DFT results

[r²SCAN] RbMgBe3F9 (R3): calculated density = 2.47 g/cc, cohesive energy E_c = 5.10 eV per atom
[GFN1-xTB (tight binding)] monoclinic NbS2Se2W (Cm), phosphorus replacing sulfur (PS) (next to 2 Nb and 1 W), 1 in 12: density of states N(E) averaged over approximately E_F ± 0.4 eV = 0.673 states/eV per atom
[PET-OMAD-S (machine-learned potential)] LaIr2Si2 (I4/mmm) (remark: without LO-TO splitting): top zone-centre optical mode = 405 cm⁻¹
[MS2] orthorhombic AlSiY (Cmcm), neutral aluminum antisite on the yttrium site (AlY), 36-atom cell, from the pure elements (remark: doubtful: it includes the strain energy of another functional's geometry): E_f = 3.25 eV
[r²SCAN] Y4Rh7Ge6 (Im-3m): ω_p,min over all directions = 2.83 eV, highest Drude plasma frequency along any direction = 2.83 eV, √⟨v_F²⟩ = 3.13 10⁵ m/s, resistivity × mean free path (ρλ) = 20.8 10⁻¹⁶ Ω m², resistivity times electron mean free path along the axis where the product is smallest = 20.8 10⁻¹⁶ Ω m², worst-axis ρλ product = 20.8 10⁻¹⁶ Ω m²
[HSE] tetragonal CdRb2SiTe4 (I-42m): calculated electronic band gap = 1.87 eV
[r²SCAN] orthorhombic Ca2Hg2Mg7 (Ibam): calculated density = 3.98 g/cc, energy relative to competing phases = 58 meV/atom, cohesive energy E_c = 1.73 eV per atom, DOS at E_F = 0.50 per eV per atom
[r²SCAN] Pd2Cu (Immm): E_form = -0.06 eV per atom
[r²SCAN+rVV10] Cs2TlAsBr6 (R-3): cell volume per atom = 36.7 Å³/atom
[HSE] CaCdO2 (P4/mmm): calculated minimum vertical gap between the valence and conduction bands = 2.79 eV; vs expt.: Cd0.5Ca0.5O (alloy, Fm-3m): optical gap = 2.83 eV
[GGA-PBEsol] trigonal NiSn2 (P-3m1): stiffness matrix element C13 = 63.22 GPa, stiffness matrix element C33 = 146.3 GPa, stiffness matrix element C44 = 35.25 GPa, VRH Poisson's ratio = 0.347, longitudinal wave speed c_L in a polycrystal = 3.695 km s⁻¹, speed of sound (shear waves, polycrystal) = 1.789 km s⁻¹
[LDA] hexagonal Br2Cs3H (P-6m2): E_form = -1.57 eV per atom
[r²SCAN] stannite-type Cu2GeS4Zn: calculated density = 4.40 g/cc, energy relative to competing phases = -1 meV/atom, cohesive energy E_c = 3.67 eV per atom; vs expt.: density = 4.354 g/cm³ (stannite, 300 K, X-ray)
[r²SCAN+rVV10] monoclinic FH5KNa5 (C2/m): cell volume per atom = 14.7 Å³/atom
[HSE] rhombohedral Au3CsPSb (R3m): net magnetization = 0.00 μ_B/atom
[GGA-PBEsol] Pb2SnS2Se (P-3m1): cell volume per atom = 25.9 Å³/atom